Calculated properties

Compound & Symmetry & System & Theory & Result & expt. \\
\hline
CFeY2 & Immm, No. 71 & -1% biaxial strain in the (001) plane & PBEsol+DMFT & electronic heat capacity coefficient γ 12.804 mJ/(mol K²) & - \\
PbNb2O6 & Pbcn & - & r2SCAN, harmonic, at constant volume & harmonic heat capacity at 298 K by r2SCAN 174.6 J/(mol K) & - \\
Hf2Te5 & P21/m & - & PET-MAD, harmonic, at constant volume, on a structure that the potential relaxed and DFT didn't & harmonic heat capacity at 298 K by a learned potential 170.8 J/(mol K) & - \\
La3ScSe8Y3 & R-3m, No. 166 & - & r2SCAN+rVV10 & energy above hull 22 meV/atom; cohesive energy 5.60 eV/atom; states at Fermi level 0.45 per eV per atom; unenhanced Sommerfeld coefficient 15.9 mJ/(mol K²); density 5.62 g/cm³ & - \\
CoFe3Nb2 & P6_3/mmc, No. 194 & at 8 GPa & PBEsol+DMFT & electronic heat capacity coefficient γ 27.852 mJ/(mol K²) & - \\
RbNdTe4 & P4/nbm & - & r2SCAN+rVV10 & isochoric heat capacity (50 K) 88.2 J/(mol K); isochoric heat capacity (100 K) 127.2 J/(mol K); isochoric heat capacity (200 K) 143.4 J/(mol K); isochoric heat capacity (298 K) 147.0 J/(mol K); isochoric heat capacity (600 K) 148.8 J/(mol K); isochoric heat capacity (1000 K) 149.4 J/(mol K) & - \\
RuSn2 & I4/mcm, No. 140 & - & PBEsol+DMFT & electronic heat capacity coefficient γ 5.289 mJ/(mol K²) & - \\
HfSc3Zn4 & P4/mmm, No. 123 & - & r²SCAN & energy above hull 11 meV/atom; cohesive energy 3.40 eV/atom; states at Fermi level 0.79 per eV per atom; unenhanced Sommerfeld coefficient 14.80 mJ/(mol K²); density 6.54 g/cm³; formation energy with spin-orbit coupling -0.358 eV/atom & - \\
CaMo3P & P-3m1, No. 164 & - & PET-MAD, harmonic, on a structure that the potential relaxed and DFT didn't & ratio of the lowest phonon gap's upper edge to its lower (1 if there is no gap) by a learned potential 1.09; zero-point energy by a learned potential 33.3 meV per atom; vibrational entropy at 298 K by a learned potential 154.5 J/(mol K) & - \\
BiMg6Pd5 & Immm, No. 71 & - & r²SCAN & energy above hull 65 meV/atom; cohesive energy 3.33 eV/atom; states at Fermi level 0.29 per eV per atom; unenhanced Sommerfeld coefficient 8.3 mJ/(mol K²); density 7.14 g/cm³; formation energy with spin-orbit coupling -0.568 eV/atom & - \\
commensurate CDW 1T-tantalum diselenide (TaSe2) & P-1, No. 2 & - & r2SCAN+rVV10 & energy above hull 8 meV/atom; cohesive energy 5.51 eV/atom; states at Fermi level 0.18 per eV per atom; unenhanced Sommerfeld coefficient 1.29 mJ/(mol K²); density 8.39 g/cm³; formation energy with spin-orbit coupling -0.927 eV/atom & TaSe2 (2H, P63/mmc): density = 8.66 g/cm³; TaSe2 (P63/mmc): Sommerfeld coefficient = 4.5 mJ/(mol K²) (with the Fermi surface partly gapped by charge-density waves, from the heat capacity) \\
C7Sc5W2 & Cmmm, No. 65 & - & r²SCAN & energy above hull 0.0 meV/atom; cohesive energy 6.96 eV/atom; states at Fermi level 0.20 per eV per atom; unenhanced Sommerfeld coefficient 6.4 mJ/(mol K²); density 6.39 g/cm³; formation energy with spin-orbit coupling -0.573 eV/atom & - \\
CoNbSe6Ta & Cm, No. 8 & - & PBEsol+DMFT & electronic heat capacity coefficient γ 36.207 mJ/(mol K²) & - \\
jadeite (AlNaO6Si2) & - & - & r²SCAN & isochoric heat capacity (50 K) 11 J/(mol K); isochoric heat capacity (100 K) 48 J/(mol K); isochoric heat capacity (200 K) 116 J/(mol K); isochoric heat capacity (298 K) 159 J/(mol K); isochoric heat capacity (600 K) 216 J/(mol K); isochoric heat capacity (1000 K) 236 J/(mol K) & heat capacity = 160 J/(mol K) (jadeite, 298 K) \\
Ir3Co & P-6m2 & (11-20) surface, 4.0 Å film & PBEsol+DMFT & electronic heat capacity coefficient γ 30.100 mJ/(mol K²) & - \\
Ca15Sb16Sr8Zn & Cm, No. 8 & - & r2SCAN, harmonic, at constant volume & harmonic heat capacity at 298 K by r2SCAN 964 J/(mol K) & - \\
C15 TiCo2 & Fd-3m & - & r²SCAN & isochoric heat capacity (50 K) 14.1 J/(mol K); isochoric heat capacity (100 K) 40.2 J/(mol K); isochoric heat capacity (200 K) 62.4 J/(mol K); isochoric heat capacity (298 K) 68.7 J/(mol K); isochoric heat capacity (600 K) 73.2 J/(mol K); isochoric heat capacity (1000 K) 74.1 J/(mol K) & - \\
Ca5O15Ta4 & P-3c1, No. 165 & - & r²SCAN & vibrational entropy (50 K) 29 J/(mol K); vibrational entropy (100 K) 118 J/(mol K); vibrational entropy (200 K) 317 J/(mol K); vibrational entropy (298 K) 487 J/(mol K); vibrational entropy (600 K) 850 J/(mol K); vibrational entropy (1000 K) 1140 J/(mol K) & - \\
CO5Ti4 & C2, No. 5 & - & r2SCAN, harmonic & ratio of the lowest phonon gap's upper edge to its lower (1 if there is no gap) by r2SCAN 1.18; zero-point energy by r2SCAN 69.7 meV per atom; vibrational entropy at 298 K by r2SCAN 162 J/(mol K); harmonic heat capacity per volume at 298 K by r2SCAN 2.973 MJ/(m³·K) & - \\
MgPt2Y & Fm-3m, No. 225 & - & PET-OMAD-S (machine-learned potential) & lowest optical phonon at the zone centre (negative if imaginary) 70.89 cm⁻¹; mean linear thermal expansion coefficient at 300 K 14.51 10⁻⁶/K; mean Grüneisen parameter at 300 K 2.312; heat capacity at constant pressure at 300 K 98.44 J/(mol K); entropy at 298.15 K 168.52 J/(mol K) & - \\
CeCoIn5 & P4/mmm & - & r²SCAN & energy above hull 0.0 meV/atom; cohesive energy 3.29 eV/atom; states at Fermi level 0.47 per eV per atom; unenhanced Sommerfeld coefficient 7.70 mJ/(mol K²); density 7.98 g/cm³ & Sommerfeld coefficient = 289.8 mJ/(mol K²) (HoCoGa5 type, 2.5 K, electronic C/T just above Tc, rises on cooling, specific heat) \\
Ta4Mo & R-3m & - & PBEsol+DMFT & electronic heat capacity coefficient γ 14.375 mJ/(mol K²) & - \\
BaCuOsO5 & C2/c & - & r2SCAN+U & energy above hull 51 meV/atom; states at Fermi level 0.22 per eV per atom; unenhanced Sommerfeld coefficient 4.08 mJ/(mol K²); density 7.13 g/cm³; formation energy with spin-orbit coupling -1.664 eV/atom & - \\
CuMn2Y & R3m, No. 160 & - & PBEsol+DMFT & electronic heat capacity coefficient γ 2.668 mJ/(mol K²) & - \\